DFT results

Experiment gives KAlGe (P4/nmm) a = 4.298, c = 8.271 Å (anti-PbFCl type, tetragonal, single crystal, 296 K, single-crystal synchrotron XRD). r²SCAN gives KAlGe [P4/nmm, #129] a density of 3.021 g/cm³, a mean distance to the nearest neighbour of 2.862 Å, a lattice constant a of 4.289 Å, a lattice constant c of 8.291 Å and a mean distance from the K site to its 13 nearest neighbours of 3.641 Å.